Computed values

cubic MgCo2Ga (Fm-3m, #225); DFT-r2SCAN; incompressibility: 100 GPa
coesite (silica) (C2/c, #15); DFT-r2SCAN; incompressibility: 105 GPa [expt.: bulk modulus = 96 GPa (coesite, single crystal, isothermal, static compression)]
orthorhombic Ti5NbAl6 (Immm, #71); DFT-r2SCAN; incompressibility: 120 GPa
monoclinic BaMn3O6 (P21/c, #14); r²SCAN+U; incompressibility: 95 GPa
Ti8Mn3Ag (P4/mmm); PET-OMat-S (machine-learned potential); incompressibility: 127 GPa
monoclinic Al4Si3GeP4 (Cm, #8); DFT-HSE06; incompressibility: 89 GPa
tetragonal Co2RuAl3 (P4/mmm, #123); DFT-r2SCAN; incompressibility: 184 GPa
monoclinic SrCu(OH)4·H2O (P2/c, #13); DFT-r2SCAN; incompressibility: 42 GPa
trigonal Na2TiF6 (sodium hexafluorotitanate) (P-31m, #162), on the lattice of Ag2TiF6; PET-MAD-S 1.6+D3(BJ) (machine-learned potential); incompressibility: 23 GPa
rhombohedral Ta2Mn3Si (R-3m, #166); SevenNet-l3i5 (machine-learned potential); incompressibility: 234 GPa
FeNi4 (I4/m); DFT-r2SCAN; incompressibility: 210 GPa
NaLa2C3O9F (P-6m2); DFT-PBEsol; incompressibility: 97 GPa
orthorhombic Ca6Pt2Au (Immm, #71); DFT-r2SCAN; incompressibility: 44 GPa
rhombohedral NaGaO2 (sodium gallate) (R-3m, #166); r²SCAN+rVV10; incompressibility: 141 GPa
Gd2S3-type scandium oxide; DFT-r2SCAN; incompressibility: 182 GPa [expt.: Sc2O3 (Ia-3): bulk modulus = 188 GPa (isothermal)]
NbW3CN3 (P-6m2); PET-OMAD-S (machine-learned potential); incompressibility: 355 GPa
trigonal LaScCu2Sn2 (P-3m1, #164); DFT-r2SCAN; incompressibility: 81 GPa
tetragonal Sr2PdCuN (P4/mmm, #123); DFT-PBEsol; incompressibility: 69 GPa
Y2Ir2Sn (Immm); DFT-r2SCAN; incompressibility: 128 GPa
Ir (iridium); DFT-r2SCAN; incompressibility: 379 GPa [expt.: bulk modulus = 355 GPa]
tetragonal Zr2Pd9Hg (P4/mmm, #123); DFT-r2SCAN; incompressibility: 169 GPa
cubic VPd3 (Pm-3m, #221); SevenNet-l3i5 (machine-learned potential); incompressibility: 178 GPa [expt.: VPd3 (I4/mmm): bulk modulus = 180.3 GPa (ultrasonic sound velocities at 10 MHz)]
half-Heusler titanium nickel tin; DFT-r2SCAN; incompressibility: 137 GPa [expt.: bulk modulus = 124.9 GPa]
monoclinic Hf2TiVN2 (Pm, #6); DFT-PBEsol; incompressibility: 211 GPa
triclinic Ho2(C2O4)(HPO3)2·4H2O (P-1, #2); DFT-r2SCAN; incompressibility: 51 GPa
tetragonal WSiO5 (P4/n, #85); DFT-r2SCAN; incompressibility: 51 GPa
tetragonal Zr3Pd5 (P4/mmm, #123); DFT-r2SCAN; incompressibility: 159 GPa
Ga3RhO6 (P21/m); DFT-r2SCAN; incompressibility: 182 GPa
Hf2AlN MAX phase (P63/mmc, #194); DFT-PBEsol; incompressibility: 164 GPa
MgCd3Zn2S6 (P3m1), on the lattice of MgCd3Zn2Se6; DFT-PBEsol; incompressibility: 33 GPa
rhombohedral RuRh2Pd (R-3m, #166); DFT-r2SCAN; incompressibility: 262 GPa
tetragonal CaLa2Rh2 (P4/mbm, #127); DFT-r2SCAN; incompressibility: 66 GPa